DFT results

* PbMgSeTe [R3m, rhombohedral]: DFT-LDA (remark: doubtful: the gap is so narrow that the bands may be inverted) effective mass of electrons 0.21 m_e
* Cs₂AgBiBr₆ double perovskite: r2SCAN meta-GGA cell parameter a 11.34 angstrom, density ρ 4.836 g/cm³, average distance from each atom to its closest neighbor 3.057 angstrom, minimum distance from Br to its nearest neighbors 2.813 angstrom, longest Br bond length in the first coordination shell 2.857 angstrom; vs expt.: a = 11.27 Å (cubic double perovskite, single crystal, single-crystal X-ray diffraction)
* MgAgAs-type HfNiSn, +1.2% isotropic strain within the (001) plane: GGA-PBEsol calculated band gap 0.29 eV; vs expt.: HfNiSn (half-Heusler, F-43m): band gap = 0.22 eV (approximate, undoped)
* CuFe2InSe4 [I-42m]: r2SCAN meta-GGA density ρ 5.36 g/cm³, E_hull (compound itself excluded from the hull) 55 meV/atom, cohesive energy per atom 3.65 eV atom⁻¹
* K2AgTaS4 [Fddd]: r2SCAN meta-GGA ion-clamped dielectric constant (r²SCAN) 4.02
* RbBi [Pmma, orthorhombic]: r2SCAN, from the optical spectrum plasma frequency ωp of the free electrons 2.31 eV
* Ga₂AlAs₃ [Imm2, orthorhombic]: GGA-PBEsol density ρ 4.754 g/cm³, average distance from each atom to its closest neighbor 2.452 angstrom, cell parameter a 4.013 angstrom, lattice constant b 12.03 angstrom, c 5.661 angstrom, mean distance between the arsenic site and the 4 closest atoms 2.455 angstrom
* Cs₂HfTe₃ [Cmcm, orthorhombic]: GGA-PBE heat of formation -0.92 eV atom⁻¹
* (0001) hcp Au surface, d_slab = 4.8 Å: DFT-LDA (remark: doubtful) density of states N(E) averaged over approximately EF ± 0.2 eV 0.314 states/eV per atom
* BaIn₂Te₄ [Cccm, orthorhombic]: r2SCAN meta-GGA V/N 39.0 A^3/atom
* AuInSe2 [I-42m]: r2SCAN+rVV10 density ρ 7.04 g/cm³, E_hull (compound itself excluded from the hull) 16 meV/atom, cohesive energy per atom 3.39 eV atom⁻¹
* LiPb₂Sn [Fm3̄m, cubic]: rev-vdW-DF2 (remark: without LO-TO splitting) top zone-centre optical mode 153 cm-1
* RbAu5P2 [R3m]: r2SCAN meta-GGA density ρ 8.06 g/cm³, E_hull (compound itself excluded from the hull) 189 meV/atom, cohesive energy per atom 3.17 eV atom⁻¹, total DOS at the Fermi energy 0.08 per eV per atom
* Hg point defect in the GaN host: VASP (PBE) trap energy ET − EV 0.5736 eV, hole capture barrier 0.457 eV, radiative electron-capture coefficient Cn 1.23 10⁻¹³ cm³/s
* WMo2 [I4/mmm]: PET-MAD-S 1.6 (machine-learned potential) V/N 15.9 A^3/atom
* In4Ga2TeSe5 [Cm], sheet, 2 layers: r2SCAN+D3(BJ) cleavage energy Ecl 0.26 J/m^2